| Crystal | Space group | Case | Functional | Remark | Result | expt. |
|---|---|---|---|---|---|---|
| Zr2NI2(0001) | P-3m1 | - | r²SCAN+rVV10 | - | work function 3.59 eV | - |
| SrGa2Se2S2 | Cccm | T/K = 300 | r²SCAN+rVV10 | - | cubic-to-harmonic force ratio in percent at classical thermal displacements 18; percentage contribution of four-phonon processes to the scattering of heat-carrying phonons 7; percentage of κ_lat carried by phonon coherences 4 | - |
| double perovskite LiLa2RuO6 | - | - | r2SCAN | - | V/N 12.3 Å3/atom | volume = 12.20 Å³/atom (diffraction) |
| In2S2Se | C2/c | (001) surface, 8.9 Å film | TM | doubtful: it includes the strain energy of another functional's geometry | E_surf 0.09 J/m2 | - |
| LaGa3Ge | Cmcm | - | r2SCAN | - | width of the energy range where the principal components of Re ε differ in sign 0.00 eV; mean imaginary part of the interband dielectric function from 800 to 2500 nm 55 | - |
| Ti4TaC4(31-2) | C2/m | - | r2SCAN | - | ΔE_ads of undissociated NH3 at the r²SCAN level -1.02 eV | - |
| Zn4SSe2Te | P-4m2 | - | PBEsol | - | θD from the mean sound velocity 272.6 K | - |
| Ti2Co | I4/mcm | - | PET-OMat-S (machine-learned potential) | without LO-TO splitting | top zone-centre optical mode 279 cm^-1 | - |